r²SCAN+rVV10 gives (N₂H₆)(HPO₃F)₂ in C2/c a volume of 9 Å³ per atom.

DFT (r2SCAN) gives LaGa3SnS7 in P21/c a volume of 24 Å³ per atom.

DFT (r2SCAN) gives Ti₆InAl₅ in Immm a volume of 17 Å³ per atom.

DFT (r2SCAN) predicts that WPt₄Cu₃ in I4/mmm has a volume of 14 Å³ per atom.

DFT (r2SCAN) gives Re₂Si in Pbam a volume of 14 Å³ per atom.

rigid-ion Morse (force field) predicts that TiGeO4 in C2/m (C2/m order with 25% unlike pairs) has a volume of 11 Å³ per atom.

DFT (r2SCAN) gives TlUO₂(HSeO₃)(SeO₃) in P2₁/c a volume of 17 Å³ per atom.

DFT (r2SCAN) gives MgV2O6 in C2/m a volume of 13 Å³ per atom. In experiments on MgV2O6 (C2/m), the volume is 11.28 Å³/atom (diffraction).

DFT (r2SCAN) gives Ta3As in I-4 a volume of 17 Å³ per atom. In experiments on Ta3As (C2/c), the volume is 17.00 Å³/atom (diffraction).

hybrid DFT (HSE06) gives WCoPt in Imm2 a volume of 13 Å³ per atom.

hybrid DFT (HSE06) gives BaMg4SnSb2 in R-3m a volume of 30 Å³ per atom.

PET-OMAD-S (machine-learned potential) gives Y₂SSe₂ in Immm a volume of 27 Å³ per atom.

DFT (r2SCAN) gives Sc₅Zr₂ in C2/c a volume of 24 Å³ per atom.

DFT (r2SCAN) predicts that MoFeGe in F4̄3m has a volume of 14 Å³ per atom.

DFT (r2SCAN) predicts that Ru₈Rh in I4/mmm has a volume of 14 Å³ per atom.

hybrid DFT (HSE06) gives In₅AlGa₂PAs₇ in Pm (-1.5% isotropic strain within the (100) plane) a volume of 25 Å³ per atom.

MACE-MPA-0 (machine-learned potential) gives Na2AgAuTe2 in P-6m2 a volume of 28 Å³ per atom.

r²SCAN+U gives zircon-type praseodymium chromate(V) a volume of 15 Å³ per atom. When it is measured, the volume is 14.45 Å³/atom (diffraction).

r²SCAN+rVV10 gives InSbO3 in P21/c a volume of 14 Å³ per atom.

r²SCAN+rVV10 predicts that beta-indium sesquiselenide in R3̄m has a volume of 28 Å³ per atom. In the lab, In2Se3 (R-3m) shows a volume of 27.85 Å³/atom (diffraction).

rev-vdW-DF2 predicts that Sc₃Pd₂Al₄ in P6̄ has a volume of 18 Å³ per atom.

r²SCAN+rVV10 predicts that RbKI₂ in R3̄m has a volume of 46 Å³ per atom.

DFT (r2SCAN) predicts that In₁₁Sn₄ in P4₂/mnm has a volume of 27 Å³ per atom.

r²SCAN+rVV10 gives La₈NTe₃S₃ in R3̄m a volume of 30 Å³ per atom.